Simulation summary

Cr₃Fe₃N₂ in P321, #150, 1/1 SL | MACE-MPA-0 (machine-learned potential) | bulk modulus B_0 207 GPa
TaNi2Se6 in C2/m | r2SCAN+rVV10 | m(Ni) 0.34 μB | m(Ta) 0.13 μB
MnCoNi₄ in Pmm2, #25, at p = 10 GPa | vdW-DF2 | V/N 11 Å3/atom
Ru₂Ir₃Zn in P4/mmm, #123 | DFT (r2SCAN) | G-modulus 165 GPa | E 418 GPa | Poisson's ratio σ 0.26 | crystal density 16.8 g cm⁻³ | bulk modulus B 291 GPa | universal anisotropy index A^U 0.29
BiInSbO₆ in P4₂nm, #102 | DFT (r2SCAN) | interband imaginary permittivity ε″ at 0.5 eV 7.3 | interband imaginary permittivity ε″ at 0.75 eV 2.1 | interband imaginary permittivity ε″ at 1 eV 0.29 | interband imaginary permittivity ε″ at 1.25 eV 0.02 | interband imaginary permittivity ε″ at 1.5 eV 0.01 | interband imaginary permittivity ε″ at 2 eV 0.82
Sr2NiPt3Ge4 in P-4m2 | DFT (r2SCAN) | minimum Ni–Ge interatomic distance 2.49 Å | minimum Pt–Ge interatomic distance 2.49 Å | minimum Sr–Ni interatomic distance 3.33 Å
ZnV2O6 in Pbcn | DFT (r2SCAN) | ω_LO,max 928 cm⁻¹
HfTa4Nb in P-3m1 | DFT (r2SCAN) | DOS(E_F) (with SOC) 1.38 per eV per atom | atomisation energy per atom including spin-orbit effects 7.00 eV per atom
BaSr₄Ti₅O₁₅ in P4/mmm, #123 | DFT (r2SCAN) (remark: has imaginary modes; without LO-TO splitting) | highest-frequency Γ mode without LO–TO splitting 777 cm⁻¹ [measured: Ba0.2Sr0.8TiO3 (alloy, R3m): highest zone-centre phonon = 541 cm⁻¹ (10 K, Raman)]
CsLaS2O8 in P-3m1 | EV93 | mean high-frequency relative permittivity 2.384 | mean long-wavelength refractive index 1.544 | optical birefringence (extraordinary minus ordinary) -0.025
RuAsP in Pmn2₁, #31 | DFT (r2SCAN) | total-energy difference E(nonpolar reference) − E(polar) 621 meV/atom
Ca₅Cr₃O₁₂Cl in P6₃, #173 | r2SCAN+U | avg. Bader vol. (Ca) 12.2 Å3 | avg. Bader vol. (Cr) 7.7 Å3 | avg. Bader vol. (Cl) 30.0 Å3 | avg. Bader vol. (O) 15.5 Å3
ZnO, sodium–sulfur defect pair (Na_Zn–S_O) | hybrid DFT (HSE06) (remark: a level of Na_Zn may be missing) | binding energy for Na_Zn[-] + S_O[0] → (Na_Zn-S_O)[-] (positive if bound) -0.17 eV
Cu₃WSe₄ in P-43m, #215 | hybrid DFT (HSE06) | calculated single-spin-channel band gap 2.23 eV
Ca5ScZn6 in Cmmm | DFT (r2SCAN) | lightness in the CIE L*a*b* color space 76 | colour parameter a* 1 | b* value -3 | C* 3
HfZrNiP in P2₁/m, #11 | DFT (r2SCAN) | lightness in the CIE L*a*b* color space 71 | colour parameter a* 4 | b* value 0.00 | C* 4
antiperovskite Pr₃InN in Pm-3m, #221 | DFT (r2SCAN) | r2SCAN electron-phonon resistivity at 300 K in the lowest-resistivity direction, including any SOC correction 32.98 μΩ cm
VW₂Mo₂ in R-3m, #166 | DFT (r2SCAN) | volume-specific absorption cross-section σ_abs/V of a small sphere in H₂O (400–700 nm) 10 μm²/μm³ | volume-specific absorption cross-section σ_abs/V of a small sphere in H₂O (700–1350 nm) 4.1 μm²/μm³
NbGa in Cmcm, #63 | DFT (r2SCAN) | nearest-neighbour Ga–Ga distance 2.44 Å | minimum Nb–Ga interatomic distance 2.64 Å
C13H10BrN3O2 in P-1 | hybrid DFT (HSE06) | calculated minimum direct energy gap 3.92 eV | calculated band gap in the presence of spin-orbit coupling 3.87 eV
beta-Zn₂P₂O₇, carbon-on-oxygen substitution (C_O), Wyckoff 2c, x = 0, y = 0, z = 0.5, in the chemical potential limit that most favors the defect | r2SCAN with HSE06 band edges | formation energy at the VBM for charge state +1 2.16 eV | formation energy at the VBM for charge state -1 6.58 eV | formation energy at the VBM for charge state -2 9.95 eV
MnCrVO₆ in P-42₁m, #113 | HSE06, on the structure from r2SCAN+U, of the electrons alone, at long wavelengths | index of refraction calculated with HSE06 2.913 | HSE06 birefringence 0.176
In2ZrF6 in C2/m, -2% uniaxial strain along [100] | DFT-PBEsol | calculated energy band gap 2.6 eV
InN, oxygen-on-nitrogen substitution (O_N) | r2SCAN with HSE06 band edges (remark: further charges may be stable; Its formation energy is below zero at every Fermi level, so either the crystal takes up this defect in bulk, or a competing phase that would limit it isn't listed) | E(+/0) - E_VBM 0.67 eV | E_CBM - E(+/0) 0.00 eV